Simulation summary

[DFT (r2SCAN)] LiZnPO4·H2O (Pna21), (100) surface, ending in H (out of H2O) over OH (out of H2O), O, Zn and PO, from the bulk band edges: surface electron affinity (EA) = 2.43 eV
[hybrid DFT (HSE06)] Ho3YIn4Te8 (R-3m, #166) (remark: 4f levels left out): calculated bandgap = 0.18 eV
[DFT (r2SCAN)] Y7PtS5 (Cmcm): Drude plasma energy ħΩ_p = 2.78 eV, root mean square (RMS) electron velocity on the Fermi surface = 3.89 ×10⁵ m/s, ρ·λ = 26.8 ×10⁻¹⁶ Ω m², minimum plasma frequency = 2.05 eV, plasma frequency along the direction where it is highest = 3.46 eV, ρλ product along the best axis = 18.4 ×10⁻¹⁶ Ω m²
[r2SCAN+rVV10] Hg2CdSe2S (Cmc21), (100) surface: surface ionization potential = 5.89 eV
[r2SCAN+SOC] ordered Sn0.5Ge0.5F3 (C2/c, #15): valence-band spin splitting = 0.00 meV, spin-splitting parameter α of the valence band = 0.00 eV Å, spin splitting of the conduction band = 0.00 meV, linear spin-splitting coefficient of the conduction band = 0.00 eV Å
[DFT (r2SCAN)] Zn2Ga (Cmcm, #63): average volume per atom = 15.8 Å³ per atom
[DFT (r2SCAN)] AgMg2F5 (Cmcm, #63): electron DOS mass m_de = 0.58 m₀, effective density of states at the conduction band edge at 300 K = 1.1e+19 cm^-3, CB1–CB2 separation = 1.11 eV, hole effective mass = 4.3 m₀, density of states effective mass of holes = 9.4 m₀, N_V (300 K) = 7.3e+20 cm^-3
[r2SCAN+rVV10] Mg2CdSe3 (Cc, #9): electron DOS mass m_de = 0.20 m₀, effective density of states at the conduction band edge at 300 K = 2.2e+18 cm^-3, CB1–CB2 separation = 1.39 eV, hole effective mass = 1.2 m₀, density of states effective mass of holes = 3.0 m₀, N_V (300 K) = 1.3e+20 cm^-3
[r2SCAN+rVV10 with HSE06 band edges] orthorhombic SrCaSn(100) on top of hexagonal GaS(0001): E_v(film) - E_v(substrate) = 1.98 eV, E_c(film) - E_c(substrate) = 0.32 eV
[DFT (r2SCAN)] omega-hafnium, evaluated at temperature T = 300 K: cubic-to-harmonic force ratio in percent at classical thermal displacements = 13, Γ_4ph as a percentage of Γ_total for heat-carrying phonons = 12, coherences' conductivity κ_C as a percentage of total lattice thermal conductivity = 1
[r2SCAN+rVV10] Ba8Sb3AsBr4 (R-3m, #166): energy above the hull (EAH) = 28 meV atom⁻¹, atomization energy per atom = 4.01 eV atom⁻¹, theoretical density = 4.73 g cm⁻³, E_form (SOC) = -1.812 eV atom⁻¹
[DFT (r2SCAN)] ScCoNiP2 (I-4m2, #119): mean atoms-in-molecules (AIM) charge on Sc = 1.61 e, mean atoms-in-molecules (AIM) charge on Co = 0.03 e, mean atoms-in-molecules (AIM) charge on Ni = -0.05 e, mean atoms-in-molecules (AIM) charge on P = -0.80 e
[r2SCAN+rVV10] La3MgBi5 (P63/mcm, #193): mean E_vac for a set of vacancies = 1.13 eV
[DFT (r2SCAN)] PrMnGe (P4/nmm, #129): E_form = -0.68 eV atom⁻¹
[r2SCAN with HSE06 band edges] Ga27As26N (P1, #1), vacancy on the arsenic sublattice (VAs), Wyckoff site 1a, x = 0.87, y = 0.5, z = 0.22: zero-phonon transition energy for electron capture by the q = 0 defect = 0.58 eV, lattice reorganization energy λ (e⁻ capture, initial q = 0) = 0.55 eV, average phonon energy for electron capture in charge state 0 = 16 meV, Huang–Rhys factor (lower bound) for electron capture in the 0 charge state = 35.3, classical CC-diagram barrier to nonradiative electron trapping by a defect of charge 0 = 0.00 eV
[r2SCAN with HSE06 band edges] Si(111) contacted by NiSi (remark: this method failed its lab check): electron barrier height = 0.60 eV, hole barrier height = 0.52 eV; vs experiment: NiSi on Si: Schottky barrier for electrons 0.66 eV (n-type Si), Schottky barrier for holes 0.4 eV (optical barrier height, p-type Si, photoresponse)
[DFT (r2SCAN)] ScHf2Pd3 (P4/mmm): 3d orbital population per Sc atom (occupied states) = 1.7, barycentre of the filled part of the Sc 3d band referenced to the Fermi energy = -2.17 eV, 5d orbital population per Hf atom (occupied states) = 2.9, barycentre of the filled part of the Hf 5d band referenced to the Fermi energy = -2.87 eV, 4d orbital population per Pd atom (occupied states) = 9.2, barycentre of the filled part of the Pd 4d band referenced to the Fermi energy = -3.95 eV
[r2SCAN+rVV10] Cu3Au(111) on HfO2(001) (baddeleyite structure) (remark: this method failed a lab check: a work of adhesion's change between two substrates): interface separation energy = 0.92 J/m², work of adhesion (capped at twice the metal surface energy) = 0.92 J/m², contact angle (CA) = 116 deg
[PET-OMATPES (a learned potential that was trained on r2SCAN), at its own relaxed structure and not DFT's] CsCl-type HfRh: average volume per atom = 17.1 Å³ per atom; vs experiment: volume 16.80 Å³/atom (diffraction)
[TM] HfIr2Ga (I4/mmm, #139): calculated bandgap = 0.00 eV
[r2SCAN+rVV10] C4H12BrP (P63mc, #186): m_e* = 0.56 m₀
[r2SCAN+rVV10] amorphous Al61Mg17P14Si8 oxide (remark: a learned potential made the glass): electronic dielectric constant = 2.65, zero-frequency dielectric constant = 7.84
[DFT-PBEsol] ordered Cs1.5Rb1.5Bi (P3m1, #156), under biaxial strain of -1.6% in the (0001) plane: DOS within ~0.2 eV of E_F = 0.478 states/eV per atom, energy difference ΔE with respect to the unstrained lattice = 2.237 meV atom⁻¹, average in-plane stress (tensile positive) = -0.422 GPa
[DFT (r2SCAN)] Ni5PdPt4 (P4/mmm, #123): magnetisation μ_0M = 0.56 T, DOS spin polarization at E_F = -65 %
[MACE-MPA-0 (machine-learned potential)] L10 iron platinum (P4/mmm, #123), at 12 GPa: lowest Γ-point phonon frequency excluding acoustic modes (imaginary reported as negative) = 180.6 1/cm
[r2SCAN+rVV10] C8H7N3O (P21/c, #14): E_form = -0.08 eV atom⁻¹
[DFT (r2SCAN)] V2CrFe (P4/mmm, #123): second-order elastic constant C11 = 234 GPa, second-order elastic constant C12 = 65.7 GPa, second-order elastic constant C13 = 37.2 GPa, second-order elastic constant C33 = 280 GPa, second-order elastic constant C44 = 82.4 GPa, second-order elastic constant C66 = 121 GPa
[DFT (r2SCAN)] Ti4In3Ga (P4/mmm): mean atoms-in-molecules (AIM) charge on Ti = 0.89 e, mean atoms-in-molecules (AIM) charge on In = -0.83 e, mean atoms-in-molecules (AIM) charge on Ga = -1.05 e
[r2SCAN+U] Tl2NpBr2Cl4 (C2/m, #12): 4p orbital population per Br atom (occupied states) = 5.3, VBM-referenced center of mass of the occupied Br 4p partial DOS = -1.21 eV, 3p orbital population per Cl atom (occupied states) = 5.3, VBM-referenced center of mass of the occupied Cl 3p partial DOS = -1.90 eV
[HSE06+SOC] Sr2BN2F (Pnma, #62), hole transport: thermopower S with 1e+18 carriers/cm³ at 300 K = 532 uV/K, thermopower S with 1e+19 carriers/cm³ at 300 K = 336 uV/K, thermopower S with 1e+20 carriers/cm³ at 300 K = 155 uV/K, thermopower S with 1e+21 carriers/cm³ at 300 K = 35 uV/K
[r2SCAN+rVV10 with HSE06 band edges] InAl2Sb3 (Cc), Sb vacancy, site 4a at 0.13 0.09 0.39: (3-/2-) CTL above the VBM = 1.26 eV, (3-/2-) CTL below the CBM = 0.35 eV
[DFT (r2SCAN)] Nb2IrCo (R-3m, #166): maximum phonon frequency at Γ (simulation cell) = 218.0 1/cm, max. atomic spin moment m_s = 1.719 μ_B